TiZr2C2 (space group Immm) by SevenNet-0 (machine-learned potential) => V/N 14.7 Å3/atom
Hf4RhAu (space group P4/mmm) by LDA => V/N 18.5 Å3/atom
Rb3Lu(AsO4)2 (space group P-3m1) by r²SCAN => V/N 17.0 Å3/atom
RuNi8 (space group I4/mmm) by MACE-MPA-0 (machine-learned potential) => V/N 11.3 Å3/atom
RbZnSbCl6 (space group P312) by r²SCAN+rVV10 => V/N 30.3 Å3/atom
IrPt4Al5 (space group P4/mmm) by r²SCAN => V/N 14.2 Å3/atom
TaMo2AlB4 (space group Pmmm) by r²SCAN => V/N 10.3 Å3/atom
C4H3RuO4P (space group Cc) by rVV10 => V/N 14.4 Å3/atom
Ba5Nb2O10 (space group Cmc2_1) by r²SCAN => V/N 17.1 Å3/atom
B19 VPt, uniaxial strain ε = +1.5% along [001] by HSE06 => V/N 13.9 Å3/atom; vs measured: unstrained VPt (P4/mmm): volume 14.08 Å³/atom (diffraction)
Zr5Bi (space group R32) by r²SCAN => V/N 23.5 Å3/atom
PdAu3In2 (space group C2/m) by r²SCAN => V/N 18.9 Å3/atom
Cr3WSb8 (space group P422), -1.2% biaxial strain in the (110) plane by PBEsol => V/N 19.6 Å3/atom
Nb3W2Al (space group P4/mmm) by WC => V/N 16.7 Å3/atom
HfAuAl (space group F-43m) by PBEsol0 => V/N 19.7 Å3/atom
BaMgGe (space group Pnma) by LDA => V/N 26.2 Å3/atom; vs measured: BaMgGe (P4/nmm): volume 28.42 Å³/atom (diffraction)